Compound  Symmetry  System  Method  Remark  Result  expt.
trigonal Hf2ZrTaFe8  P3m1, #156  (20-21) surface plane  DFT (r2SCAN)  -  γ_surf 2.60 J m-2  -
O3-NaRhO2  -  Na(i) center, under the most favorable growth conditions for the defect  r2SCAN with HSE06 band edges  further charges may be stable  E_form (EF at midgap) 3.52 eV  -
monoclinic BiMnO3  P2_1/c, #14  -  r2SCAN+U  -  number of 2p electrons per oxygen atom in filled states 5.0; centroid of the occupied O 2p PDOS (E_VBM = 0) -3.84 eV  -
tetragonal Cu2Te2O5Cl2  P-4, #81  -  DFT (r2SCAN)  -  rms atomic displacement of copper per Cartesian direction at 298 K 0.111 Å; rms atomic displacement of tellurium per Cartesian direction at 298 K 0.103 Å; rms atomic displacement of chlorine per Cartesian direction at 298 K 0.159 Å; rms atomic displacement of oxygen per Cartesian direction at 298 K 0.121 Å  -
trigonal Mg2In7  P-31m, #162  (0001) surface plane, film 21.9 angstroms in thickness  DFT (r2SCAN)  doubtful: the k-mesh, or the interpolation on it, may be too coarse  WF 4.09 eV  -
Pt5SnGe  P4/mmm  -  DFT (r2SCAN)  -  width of the photon-energy range with hyperbolic dispersion 0.00 eV; average imaginary part of the interband relative permittivity (800–2500 nm) 32  -
cubic Rb4KU3O12  Im-3m, #229  -  hybrid DFT (HSE06)  -  calculated Eg (one spin channel) 4.21 eV  -
monoclinic Ca3WO6  C2/m, #12  -  r2SCAN+rVV10  -  volume 13.0 Å³ per atom  Ca3WO6 (P21/c): volume = 12.91 Å³/atom (diffraction)
monoclinic Sc2Cr2CSi2  C2/m, #12  16 GPa  DFT (r2SCAN)  -  DOS within ~0.2 eV of EF 0.312 states/eV per atom  -
cubic NdCu3Fe4O12  Im-3, #204  -  r2SCAN+U, with PBEsol+U's ε∞  -  ε(0) 28.3  -
Ba2LaBiO6  P21/c  -  DFT (r2SCAN)  -  volume 17.1 Å³ per atom  -
trigonal Hf3Zr6Ti3Fe2Se4  P31m, #157  -  r2SCAN+rVV10  -  formation energy per atom -0.64 eV per atom  -
orthorhombic La3RhZn  Fmmm, #69  -  DFT (r2SCAN)  -  lanthanum 5d density of states at the Fermi energy per eV per lanthanum atom 0.84; lanthanum 4f density of states at the Fermi energy per eV per lanthanum atom 0.10; rhodium 4d density of states at the Fermi energy per eV per rhodium atom 0.42; zinc 3d density of states at the Fermi energy per eV per zinc atom 0.012  -
orthorhombic YbCmS3  Cmcm, #63  -  DFT (r2SCAN)  -  density of states at the Fermi level 0.43 per eV per atom  -
triclinic Au7Ag3  P-1, #2  neutral Ag(Au) center (site 1 of 4), Ag-rich environment, 30 atoms per supercell  r2SCAN+D4  doubtful: it includes the strain energy of another functional's geometry  formation energy E_f -0.17 eV  -
MoNi3  Pmmm  -  PET-OMat-S (machine-learned potential)  -  lowest zone-center optical phonon frequency (negative if imaginary) 108.4 1/cm  -